Crystal & Symmetry & System & Theory & Remark & Result & expt. \\
\hline
Co2 Fe1 Pt1 & Pmmm & - & PBEsol & - & Poisson's ratio (Hill average) 0.311; longitudinal speed of sound in a polycrystal 5.365 km/s; transverse speed of sound in a polycrystal 2.809 km/s; elastic Debye temperature 409.6 K & - \\
rock-salt KCl & - & - & PBEsol & - & Poisson's ratio (Hill average) 0.272; longitudinal speed of sound in a polycrystal 3.973 km/s; transverse speed of sound in a polycrystal 2.224 km/s; elastic Debye temperature 235.8 K & Poisson's ratio 0.273 (rock salt, single crystal, 298 K, Hill average of single-crystal elastic constants, ultrasonic pulse), longitudinal speed of sound 3.92 km/s (298 K), transverse speed of sound 2.18 km/s (sylvite, isotropic polycrystal average), Debye temperature 235 K (limit as T approaches 0 K) \\
periclase (MgO) & - & at 9 GPa & PBEsol & - & Poisson's ratio (Hill average) 0.201; longitudinal speed of sound in a polycrystal 10.14 km/s; transverse speed of sound in a polycrystal 6.204 km/s; elastic Debye temperature 984.0 K & MgO (cubic, Fm-3m) at ambient pressure: Debye temperature 950 K (single crystal); MgO (periclase, Fm-3m) at ambient pressure: transverse speed of sound 5.964 km/s (polycrystal, 307.6 K); MgO (rock salt, Fm-3m) at ambient pressure: Poisson's ratio 0.18 (293 K), longitudinal speed of sound 9.709 km/s (293 K, Hill average of single-crystal constants, resonance) \\
Nowotny–Juza LiZnN & - & - & PBEsol & - & Poisson's ratio (Hill average) 0.204; longitudinal speed of sound in a polycrystal 7.082 km/s; transverse speed of sound in a polycrystal 4.317 km/s; elastic Debye temperature 670.3 K & - \\
zinc-blende GaAs & F-43m & - & PBEsol & - & Poisson's ratio (Hill average) 0.242; Vickers hardness (empirical estimate) 6.502 GPa; longitudinal speed of sound in a polycrystal 4.890 km/s; transverse speed of sound in a polycrystal 2.851 km/s; elastic Debye temperature 332.7 K & Poisson's ratio 0.24, Knoop hardness 7.35 GPa (Knoop microindentation), longitudinal speed of sound 5.24 km/s, transverse speed of sound 3.35 km/s (single crystal, 300 K, piezoelectrically active shear mode), Debye temperature 355 K (zincblende) \\
Re1 W1 & Pm-3m & - & PBEsol & - & Poisson's ratio (Hill average) 0.320; longitudinal speed of sound in a polycrystal 5.223 km/s; transverse speed of sound in a polycrystal 2.688 km/s; elastic Debye temperature 362.1 K & W0.50Re0.50 (alloy, D8b (sigma), P42/mnm): Debye temperature 327 K (calorimetric, low-temperature limit) \\
antifluorite Na2Se & Fm-3m & - & PBEsol & - & Poisson's ratio (Hill average) 0.248; longitudinal speed of sound in a polycrystal 4.130 km/s; transverse speed of sound in a polycrystal 2.392 km/s; elastic Debye temperature 266.8 K & - \\
Fe1 Ni3 Pt2 & P4/mmm & - & PBEsol & doubtful & Poisson's ratio (Hill average) 0.323 & - \\
cubic BAs & F-43m & - & PBEsol & - & Poisson's ratio (Hill average) 0.151; Vickers hardness (empirical estimate) 19.32 GPa; longitudinal speed of sound in a polycrystal 7.731 km/s; transverse speed of sound in a polycrystal 4.955 km/s; elastic Debye temperature 677.9 K & Poisson's ratio 0.22 (cubic), Knoop hardness 19 GPa, Debye temperature 800 K (zincblende) \\
Al3 Ir1 Ni1 Rh1 & P4mm & - & PBEsol & - & Poisson's ratio (Hill average) 0.314; longitudinal speed of sound in a polycrystal 5.898 km/s; transverse speed of sound in a polycrystal 3.072 km/s; elastic Debye temperature 437.9 K & - \\
cubic ZnS & - & at 7.5 GPa & PBEsol & - & Poisson's ratio (Hill average) 0.365; longitudinal speed of sound in a polycrystal 5.817 km/s; transverse speed of sound in a polycrystal 2.678 km/s; elastic Debye temperature 344.2 K & ZnS (F-43m) at ambient pressure: transverse speed of sound 2.78 km/s (from the shear modulus and density); ZnS (sphalerite, F-43m) at ambient pressure: Poisson's ratio 0.29 (CVD material), longitudinal speed of sound 5.36 km/s; ZnS (zinc blende, F-43m) at ambient pressure: Debye temperature 350 K (from elastic constants) \\
Mo3 W1 & P2/m & - & r2SCAN & - & Poisson's ratio (Hill average) 0.294; longitudinal speed of sound in a polycrystal 6.106 km/s; transverse speed of sound in a polycrystal 3.300 km/s; elastic Debye temperature 437.8 K & - \\
B1 BaO & - & - & PBE & - & Poisson's ratio (Hill average) 0.282; longitudinal speed of sound in a polycrystal 4.454 km/s; transverse speed of sound in a polycrystal 2.453 km/s; elastic Debye temperature 292.2 K & Poisson's ratio 0.297 (isotropic average of measured elastic constants), longitudinal speed of sound 4.489 km/s (rock salt, 280 K, adiabatic, Hill average of single-crystal constants, ultrasonic pulse), transverse speed of sound 2.43 km/s (rock salt, polycrystal), Debye temperature 290.9 K (rock salt, 298 K, from elastic constants, Hill average of single-crystal elastic constants, ultrasonic pulse) \\
rock-salt NaF & Fm-3m & - & LDA & - & Poisson's ratio (Hill average) 0.250; longitudinal speed of sound in a polycrystal 6.105 km/s; transverse speed of sound in a polycrystal 3.526 km/s; elastic Debye temperature 517.5 K & Poisson's ratio 0.24 (cubic, 293 K, polycrystal average from single-crystal data), longitudinal speed of sound 5.66 km/s (rock salt, polycrystal), transverse speed of sound 3.34 km/s (rock salt, polycrystal), Debye temperature 492 K (from elastic constants at 4.2 K) \\
rock-salt RbCl & - & - & PBEsol & - & Poisson's ratio (Hill average) 0.283; longitudinal speed of sound in a polycrystal 3.118 km/s; transverse speed of sound in a polycrystal 1.714 km/s; elastic Debye temperature 173.8 K & Poisson's ratio 0.29 (cubic, 293 K, polycrystal average from single-crystal data), longitudinal speed of sound 3.093 km/s (NaCl structure, polycrystal, derived from elastic constants and density, VRH average), transverse speed of sound 1.65 km/s (298 K), Debye temperature 157 K (NaCl type, diffraction, from X-ray Debye-Waller factors) \\
diamond-cubic Ge & - & - & PBE & - & Poisson's ratio (Hill average) 0.206; longitudinal speed of sound in a polycrystal 4.830 km/s; transverse speed of sound in a polycrystal 2.940 km/s; elastic Debye temperature 334.4 K & Poisson's ratio 0.278 (cubic), longitudinal speed of sound 5.18 km/s (293 K), transverse speed of sound 3.2 km/s (cubic), Debye temperature 374 K (pure) \\